Simulation summary

PET-OMat-S (machine-learned potential) predicts that LiYGe (P6_3mc) has a frequency of the lowest Γ-point optical mode (negative values denote imaginary frequencies) of 60.00 cm⁻¹.

GGA-PBEsol predicts that elpasolite caesium silver bismuth chloride (2 GPa) has a frequency of the lowest Γ-point optical mode (negative values denote imaginary frequencies) of -27.84 cm⁻¹.

SevenNet-l3i5 (machine-learned potential) predicts that ZnCr4GeC2 (P-6m2) has a frequency of the lowest Γ-point optical mode (negative values denote imaginary frequencies) of 56.40 cm⁻¹.

MACE-MPA-0 (machine-learned potential) predicts that Al2RhNi (P4/mmm) has a frequency of the lowest Γ-point optical mode (negative values denote imaginary frequencies) of 138.4 cm⁻¹.

PBE+D3(BJ) predicts that 1T-platinum ditelluride (ε_biax = +2% in the (10-10) plane) has a frequency of the lowest Γ-point optical mode (negative values denote imaginary frequencies) of 95.80 cm⁻¹.

r²SCAN gives half-Heusler BiAuCa a frequency of the lowest Γ-point optical mode (negative values denote imaginary frequencies) of 83.89 cm⁻¹.

PET-MAD-S 1.6 (machine-learned potential) predicts that VHf2CN2 (P3m1) has a frequency of the lowest Γ-point optical mode (negative values denote imaginary frequencies) of 97.69 cm⁻¹.

DFT-LDA predicts that NiMoWNb (F-43m) has a frequency of the lowest Γ-point optical mode (negative values denote imaginary frequencies) of 127.0 cm⁻¹.

GGA-PBE predicts that hcp elemental magnesium (ε_biax = +3% in the (10-10) plane) has a frequency of the lowest Γ-point optical mode (negative values denote imaginary frequencies) of 101.3 cm⁻¹.

PET-OMat-S (machine-learned potential) gives Al2AgTi (I-4m2) a frequency of the lowest Γ-point optical mode (negative values denote imaginary frequencies) of 149.3 cm⁻¹.

GGA-PBEsol predicts that AlWC2 (P3m1) has a frequency of the lowest Γ-point optical mode (negative values denote imaginary frequencies) of 175.5 cm⁻¹.

SevenNet-0 (machine-learned potential) gives WCo2 (Fd-3m) a frequency of the lowest Γ-point optical mode (negative values denote imaginary frequencies) of -96.44 cm⁻¹.

GGA-PBEsol predicts that Cs2TeI6 (Fm-3m) (at 1 GPa) has a frequency of the lowest Γ-point optical mode (negative values denote imaginary frequencies) of 14.71 cm⁻¹.

GGA-PBEsol gives ordered Sc0.5In0.5N (R3m) (2.5 GPa) a frequency of the lowest Γ-point optical mode (negative values denote imaginary frequencies) of 103.9 cm⁻¹, an average lattice thermal conductivity at room temperature of 62.66 W/mK, a κL (⊥ c, 300 K) of 74.83 W/mK, a κph ∥ c at room temperature of 38.30 W/mK and an average lattice thermal conductivity of the isotopically pure crystal at room temperature of 62.96 W/mK.

GFN1-xTB (tight binding) predicts that Ga5P3As2 (R3m) (on the lattice of Al5P3As2) has a frequency of the lowest Γ-point optical mode (negative values denote imaginary frequencies) of 39.15 cm⁻¹.

SevenNet-l3i5 (machine-learned potential) gives WC-type molybdenum mononitride (P-6m2) a frequency of the lowest Γ-point optical mode (negative values denote imaginary frequencies) of 311.5 cm⁻¹.

Tersoff (force field) gives zinc blende ZnO (ε_biax = -1.2% in the (001) plane) a frequency of the lowest Γ-point optical mode (negative values denote imaginary frequencies) of 633.5 cm⁻¹.

PET-OMat-S (machine-learned potential) gives AlPSe4 (I-4) a frequency of the lowest Γ-point optical mode (negative values denote imaginary frequencies) of 48.21 cm⁻¹, an average lattice thermal conductivity at room temperature of 2.668 W/mK, a κL (⊥ c, 300 K) of 2.567 W/mK, a κph ∥ c at room temperature of 2.872 W/mK and an average lattice thermal conductivity of the isotopically pure crystal at room temperature of 2.719 W/mK.

GFN1-xTB (tight binding) gives fluorite-type cobalt disilicide (Fm-3m) (20 GPa) a frequency of the lowest Γ-point optical mode (negative values denote imaginary frequencies) of 401.4 cm⁻¹.

CHGNet 0.3.0 (machine-learned potential) gives InSbNi2O6 (R3) a frequency of the lowest Γ-point optical mode (negative values denote imaginary frequencies) of 107.5 cm⁻¹.

SevenNet-0 (machine-learned potential) predicts that NaPCO (R3m) has a frequency of the lowest Γ-point optical mode (negative values denote imaginary frequencies) of 48.98 cm⁻¹.

GGA-PBEsol gives cubic dimagnesium stannide (ε_biax = -1% in the (001) plane) a frequency of the lowest Γ-point optical mode (negative values denote imaginary frequencies) of 194.4 cm⁻¹.

GGA-PBEsol predicts that Li2NaF3 (Immm) (4.5 GPa) has a frequency of the lowest Γ-point optical mode (negative values denote imaginary frequencies) of 66.73 cm⁻¹ and an average ε∞ of 2.026.

GGA-PBEsol predicts that α-elemental boron (R-3m) (10 GPa) has a frequency of the lowest Γ-point optical mode (negative values denote imaginary frequencies) of 487.7 cm⁻¹, an average lattice thermal conductivity at room temperature of 133.8 W/mK, a κL (⊥ c, 300 K) of 105.7 W/mK, a κph ∥ c at room temperature of 189.9 W/mK and an average lattice thermal conductivity of the isotopically pure crystal at room temperature of 157.9 W/mK. Experimentally, B (phase not stated) at ambient pressure has a thermal conductivity of 27 W/(m K) (near room temperature). Experimentally, B (β-B, R-3m) at ambient pressure has a thermal conductivity of 27 W/(m K). Experimentally, B (β-rhombohedral, R-3m) at ambient pressure has a thermal conductivity of 27.4 W/(m K) (298 K).

GGA-PBEsol predicts that tetragonal magnesium difluoride (-1% [001] uniaxial strain) has a frequency of the lowest Γ-point optical mode (negative values denote imaginary frequencies) of 79.14 cm⁻¹, an average lattice thermal conductivity at room temperature of 20.48 W/mK, a κL (⊥ c, 300 K) of 16.75 W/mK, a κph ∥ c at room temperature of 27.94 W/mK and an average lattice thermal conductivity of the isotopically pure crystal at room temperature of 20.76 W/mK. Experimentally, unstrained MgF2 (P42/mnm) has a thermal conductivity of 15 W/(m K) (293 K) and a thermal conductivity of 21 W/(m K) (single crystal, in the basal plane). Experimentally, unstrained MgF2 (rutile, P42/mnm) has a thermal conductivity of 21 W/(m K) (single crystal, along c, 300 K).

MACE-MPA-0 (machine-learned potential) predicts that ZrHfPb2O6 (R3m) has a frequency of the lowest Γ-point optical mode (negative values denote imaginary frequencies) of -57.50 cm⁻¹.

GFN1-xTB (tight binding) predicts that SbAl3As4 (P-43m) has a frequency of the lowest Γ-point optical mode (negative values denote imaginary frequencies) of -29.51 cm⁻¹.

GGA-PBEsol gives marcasite-type ruthenium diarsenide (Pnnm) (2 GPa) a frequency of the lowest Γ-point optical mode (negative values denote imaginary frequencies) of 129.8 cm⁻¹, an average lattice thermal conductivity at room temperature of 38.36 W/mK and an average lattice thermal conductivity of the isotopically pure crystal at room temperature of 40.93 W/mK. Experimentally, RuAs2 (Pnnm) at ambient pressure has a thermal conductivity of 16 W/(m K) (polycrystal, 295 K, laser flash).

GGA-PBEsol gives W2ZrHfN4 (I-4m2) a frequency of the lowest Γ-point optical mode (negative values denote imaginary frequencies) of -194.8 cm⁻¹.

PET-OMat-S (machine-learned potential) gives AuCu3-type In3Y a frequency of the lowest Γ-point optical mode (negative values denote imaginary frequencies) of 87.47 cm⁻¹.

MACE-MPA-0 (machine-learned potential) predicts that WTiN (P3m1) has a frequency of the lowest Γ-point optical mode (negative values denote imaginary frequencies) of 71.05 cm⁻¹.

GGA-PBEsol gives K4ZnAs2 (R-3m) (+2% biaxial strain in the (0001) plane) a frequency of the lowest Γ-point optical mode (negative values denote imaginary frequencies) of 34.07 cm⁻¹.